* Tl4Sn3Se5 (space group No. 1): HSE06 calculated bandgap energy 1.07 eV
* K2PdP2 (space group No. 63): r²SCAN+rVV10 highest Γ-point phonon frequency without LO–TO splitting 503 cm⁻¹, position of the strongest Raman peak 249 cm⁻¹, Raman scattering efficiency of the strongest peak above 50 cm⁻¹ 3071.4 10⁻⁹ per cm and steradian, total Raman scattering efficiency above 50 cm⁻¹ (excluding LO modes) 8040.2 10⁻⁹ per cm and steradian, strongest-peak-to-total Raman area ratio A_peak/A_total 38 %
* Na3ThCl7 (space group P63mc): r²SCAN+rVV10 magnetization M 0.00 μ_B/atom
* CeNBr3 (space group No. 22): r2SCAN ΔHf -1.73 eV per atom
* Ta3Ni (space group No. 221): PBEsol frequency of the lowest Γ-point optical mode (negative values denote imaginary frequencies) 109.2 cm⁻¹
* GaAl2NP2 (space group No. 156): PBE ΔHf -0.46 eV per atom
* Sr3BC2H (space group No. 123): HSE06 cell volume per atom 18.5 Å³ per atom
* Y2ScZrSb2 (space group No. 115): r2SCAN calculated density 6.02 g/cm³, cohesive energy per atom 4.82 eV per atom
* VBrF (space group No. 109): r²SCAN+U calculated density 4.02 g/cm³
* Ca2Sn2Si3O12 (space group I41/acd), compare: mixture: PBEsol Eg (PBEsol) 3.33 eV
* KI (space group No. 225), keeping the RbI lattice: PBEsol (remark: without LO-TO splitting) ω_max(Γ) 71 cm⁻¹; vs experimental value: KI (Fm-3m): highest zone-centre phonon = 101 cm⁻¹ (film, far-infrared transmission)
* Ca4S3O (space group No. 221): r2SCAN hole effective mass (harmonic mean over directions) 0.792 m₀
* BaLaFe2O5 (space group No. 123): r²SCAN+U largest atom-resolved magnetic moment 3.69 μB, μ_0M_s 0.00 T, energy of the lowest non-ferromagnetic order relative to the ferromagnetic state -121 meV per magnetic atom
* TaVN2 (space group No. 187): PET-OMAD-S (machine-learned potential) (remark: without LO-TO splitting) ω_max(Γ) 638 cm⁻¹
* NaAlS2 (space group No. 122): r2SCAN calculated density 2.10 g/cm³, cohesive energy per atom 4.07 eV per atom
* Cs2ThCl6 (space group No. 164): PBE magnetization M 0.00 μ_B/atom
* NaMnB2O5 (space group P1): r²SCAN+U calculated density 3.12 g/cm³, decomposition energy ΔEd (compound minus competing phases) 29 meV per atom
* BaAg2SnSe4 (space group No. 13): r2SCAN calculated density 5.16 g/cm³, cohesive energy per atom 3.35 eV per atom; vs experimental value: BaAg2SnSe4 (orthorhombic, I222): density = 5.88 g/cm³ (X-ray density)
* Na2Au (space group I4/mcm): r2SCAN solar-weighted absorptance of a planar surface 24 %, LSPR quality factor −ε′/ε″ (λ = 555 nm) 3.24, optical reflectivity at a wavelength of 555 nm 82 %, luminous transmittance in daylight (10 nm film) 66 %, reflectivity difference ΔR between polarisations at λ = 555 nm 20 points
* half-Heusler HfNiSn (space group No. 216): PBEsol calculated bandgap energy 0.38 eV; vs experimental value: band gap = 0.22 eV (half-Heusler, approximate, undoped)
* Na2PbS2 (space group No. 164): HSE06 calculated bandgap energy 2.38 eV
* Li2RhN (space group No. 164): r2SCAN cell volume per atom 11.6 Å³ per atom
* HfTi2B6 (space group No. 191): r2SCAN ΔHf -1.09 eV per atom
* Mn7Rh3 (space group I41md): r2SCAN calculated density 8.23 g/cm³, decomposition energy ΔEd (compound minus competing phases) 4 meV per atom, cohesive energy per atom 4.25 eV per atom, electronic DOS g(EF) 0.35 per eV per atom
* O3-NaScO2 (space group No. 166), biaxially strained by +2% in the (0001) plane: PW91 me* 1.30 m₀
* NaTaN2 (space group No. 166): r²SCAN+rVV10 magnetization M 0.00 μ_B/atom
* SrMn2O4 (space group No. 40): PBEsol ΔHf -2.05 eV per atom
* RbK2ScF6 (space group No. 225): r2SCAN calculated density 2.75 g/cm³, decomposition energy ΔEd (compound minus competing phases) 101 meV per atom, cohesive energy per atom 4.63 eV per atom
* MoTaW2 (space group No. 123): PBEsol ΔHf -0.08 eV per atom
* Rb2LuAgI6 (space group No. 225): PET-OMAD-S+D3(BJ) (machine-learned potential) (remark: without LO-TO splitting) ω_max(Γ) 147 cm⁻¹
* zircon-type LaVO4, temperature: 300: Boltzmann equation in PET-MAD, on a structure that the potential relaxed and DFT didn't off-diagonal share of the lattice thermal conductivity at 300 K in an MLIP-based BTE calculation 5 %, relative contribution of four-phonon processes to the scattering of heat-carrying modes at 300 K, from the Boltzmann transport equation with a machine-learned potential 13 %, MLIP-BTE mean free path Λ50 at 50% thermal conductivity accumulation at 300 K 27.3 nm
* BP (space group No. 187): r2SCAN cell volume per atom 17.3 Å³ per atom; vs experimental value: BP (F-43m): volume = 11.68 Å³/atom (diffraction)